Calculated properties

r2SCAN gives HfZrIr2Sb2 [Pm] a bulk modulus of 166 GPa.
PBEsol gives Ta6NiPt3 [Amm2] ((100) biaxial strain, ε = -0.75%) a lowest optical phonon at the zone centre (negative if imaginary) of 16.28 cm⁻¹.
r2SCAN+U gives NiScGaO4 [Imma] (remark: without LO-TO splitting) a highest zone-center phonon of 719 cm⁻¹.
HSE06 predicts that ilmenite-type MgGeO3 [R-3] has a lattice thermal conductivity in its best direction at 300 K by the Boltzmann equation in HSE06 of 17.62 W/(m K).
r2SCAN+rVV10 predicts that the Pm-3m AuZn(111)/Fd-3m LiZn(111) interface has a work of separation of 2.72 J/m², a shortest distance across of 2.58 Å and a contact potential of 1.68 eV.
r2SCAN+rVV10 gives Bi3In3S8 [R-3m] a states at the Fermi level per eV per atom of its element (Bi 6s) of 0.005, a states at the Fermi level per eV per atom of its element (Bi 6p) of 0.17, a states at the Fermi level per eV per atom of its element (In 5s) of 0.33, a states at the Fermi level per eV per atom of its element (In 5p) of 0.096 and a states at the Fermi level per eV per atom of its element (S 3p) of 0.10.
r2SCAN+rVV10 predicts that Tl3BiPu2S6 [C2/m] has a distance to the next valence band of its spin of 0.00 eV.
HSE06 predicts that perovskite SmMnO3 (remark: 4f levels left out) has a calculated band gap of 1.7 eV.
r2SCAN+U gives Ga2CrVO6 [R3] (at 300 K) a cubic forces at classical thermal displacements percent of harmonic of 13, a four phonon percent of heat carrying phonons scattering of 6 and a tunnelling percent of conductivity of 5.
HSE06 predicts that NaReBr6 [C2/m] has a calculated least direct gap of 0.45 eV.
MACE-MPA-0 (machine-learned potential) gives NbAu2 [Cmcm] a formation energy of -0.1 eV per atom.
r2SCAN gives MgAg3Al [P21/c] a density of 7.32 g/cm³, an energy above competing phases of 23 meV/atom, a cohesive energy of 2.90 eV/atom and a states at Fermi level of 0.29 per eV per atom.
PBEsol gives KUCuS3 [Cmcm] (ε_[001] = +1%, uniaxial) a volume of 23 Å³ per atom. Experiment gives unstrained KUCuS3 (Cmcm) a volume of 23.66 Å³/atom (293 K, diffraction).
PET-OMat-S (machine-learned potential) predicts that Pt2NiSi [Fmmm] has a volume of 14 Å³ per atom.
r2SCAN+rVV10 gives Tl5GaS4 [Pmmn] a mean Bader basin volume (Tl) of 31.5 Å³, a mean Bader basin volume (Ga) of 12.1 Å³ and a mean Bader basin volume (S) of 29.7 Å³.
r2SCAN+U with independent particles and HSE06's gap, where absorption reaches 1 per μm gives NiO [Fm-3m] (on the r2SCAN+U structure) (remark: by direct transitions alone, 0.51 eV above the indirect gap) a calculated optical gap of 4.99 eV. In the lab, it shows a band gap of 3.7 eV (rock salt).
r2SCAN with HSE06 band edges predicts that the Ba vacancy (VBa) in Ba4Nb2TeO12 [R3m] (Wyckoff 3a (0, 0, 0.15), at the chemical potential limit that most favors the defect) has a formation energy with Fermi level at valence band top (charge +2) of 1.81 eV, a formation energy with Fermi level at valence band top (charge +1) of 2.83 eV, a formation energy with Fermi level at valence band top (charge -1) of 4.89 eV and a formation energy with Fermi level at valence band top (charge -2) of 5.93 eV.
r2SCAN gives a (100)-oriented surface of SrAu2Al [Pnma] (terminated by Au over SrAu) a tensile surface stress averaged over directions of 0.6 N/m.
r2SCAN predicts that CaAg2Zn10 [Fmmm] has a colour CIELAB (L*) of 89, a colour CIELAB (a*) of 1, a colour CIELAB (b*) of 3 and a colour CIELAB (C*) of 4.
r2SCAN gives Sm2Zn(SO4)2(TeO3)2 [P-1] a rms displacement along one axis at 298 K (Sm) of 0.084 Å, a rms displacement along one axis at 298 K (Zn) of 0.094 Å, a rms displacement along one axis at 298 K (Te) of 0.088 Å, a rms displacement along one axis at 298 K (S) of 0.089 Å and a rms displacement along one axis at 298 K (O) of 0.114 Å.
r2SCAN gives Ta2Pt3S8 [Pbam] (at 600 K) a frequency below which heat is carried (50%) of 48 cm-1 and a frequency below which heat is carried (90%) of 132 cm-1.
r2SCAN predicts that YAgF4 [Pnma] has an electron effective mass of 0.70 electron masses.
r2SCAN gives MgRu2Ir3 [P4/mmm] a density of 15.52 g/cm³, an energy above competing phases of 69 meV/atom, a cohesive energy of 6.08 eV/atom and a states at Fermi level of 0.68 per eV per atom.
r2SCAN predicts that LaPdSbH [P3m1] has an electrons per atom (filled shells, Sb 5s) of 1.5, a band centre from the Fermi level (filled shells, Sb 5s) of -9.51 eV, an electrons per atom (filled shells, Sb 5p) of 3.6, a band centre from the Fermi level (filled shells, Sb 5p) of -2.55 eV, an electrons per atom (filled shells, H 1s) of 1.1 and a band centre from the Fermi level (filled shells, H 1s) of -5.08 eV.